Simulation summary

- Sc4Zn3In (R-3m): r²SCAN real part of the dielectric function at 633 nm -0.05, imaginary dielectric function ε2(633 nm) 20
- TaW3 (P2/m): r²SCAN Ta–W nearest-neighbor distance 2.76 angstrom, shortest W–W distance 2.76 angstrom
- SnF4 (C2/c): r²SCAN+D3(BJ) electron effective mass 0.44 mₑ
- MoAu2 (Cmcm), on the lattice of MoPd2: GGA-PBEsol near-Fermi-level density of states (DOS, window half-width ≈ 0.2 eV) 0.778 states/eV per atom
- Mg3TeO6 (R3): r²SCAN conduction-band density-of-states effective mass 0.47 mₑ, conduction-band effective DOS at room temperature 8.1e+18 per cm³, energy separation between the two lowest conduction bands 4.45 eV, effective hole mass 7.0 mₑ, hole density-of-states effective mass 17 mₑ, Nv at room temperature 1.7e+21 per cm³
- BeZnTe2 (Pmn21): PET-OMat-S+D3(BJ) (machine-learned potential) wavenumber of the lowest-lying optical phonon at the Brillouin zone centre (negative if imaginary) 48.58 cm^-1, orientation-averaged phonon thermal conductivity at room temperature 16.70 W m⁻¹ K⁻¹, average lattice thermal conductivity of the isotopically pure crystal at room temperature 17.68 W m⁻¹ K⁻¹
- FeTiTe (F-43m): r²SCAN electron effective mass 0.74 mₑ
- P-3m1 Ta2C(01-11) on P42/mnm GeO2(100): r²SCAN+rVV10 minimum interfacial distance 2.00 angstrom, interface dipole (ID) -1.49 eV
- Hg4CdAs2I4 (P21): r²SCAN+rVV10 mean atomic volume 34.2 A^3/atom
- YCuS2 (P2/m), evaluated at temperature T = 300 K: r²SCAN cubic anharmonic force as a percentage of the harmonic force at classical thermal displacements 20, 4ph percentage of the scattering rate of heat-carrying modes 18, Wigner coherence term as a percentage of total κL 7
- Ca2Ni3RuP4 (P-4m2): r²SCAN incompressibility 129 GPa
- tetragonal BiOBr, (001) plane strained biaxially by -1.5%: GW (G₀W₀@PBE) onset of the high-absorption region (α ≥ 10/μm) 4.862 eV, reflectance at 589 nm 17.35 %, refractive index at a wavelength of 589 nm 2.428, k at 589 nm 0.000, refractive index at a wavelength of 193 nm 3.149, k at 193 nm 2.116; vs measured: BiOBr (layered BiOBr, P4/nmm): refractive index 2.2 (nanostructure, at 1550 nm, in the basal plane, spectral ellipsometry)
- La6AgAl (I4/mmm): r²SCAN Ag-site Vzz -1.92 ×10²¹ V/m², asymmetry parameter η of the Ag EFG tensor 0.00, Al-site Vzz -1.02 ×10²¹ V/m², asymmetry parameter η of the Al EFG tensor 0.00, magnitude of the Al quadrupole coupling constant 3.62 MHz, highest nuclear quadrupole resonance frequency of aluminum 1.09 MHz
- ZrAsSe (P4/nmm): r²SCAN mean atoms-in-molecules (AIM) charge on Zr 1.81 e, mean atoms-in-molecules (AIM) charge on As -0.69 e, mean atoms-in-molecules (AIM) charge on Se -1.12 e
- Pr3Co3Ga (Cmcm): GGA-PBEsol shear modulus 19 GPa, E-modulus 52 GPa
- Zr6RhZn (R-3): r²SCAN density of electronic states at εF 1.09 per eV per atom